First-principles data

formula  symmetry  method  average volume per atom [Å³/atom]  expt.
Eu5Pb3  I4/mcm, tetragonal  r²SCAN  34  volume = 33.75 Å³/atom (diffraction)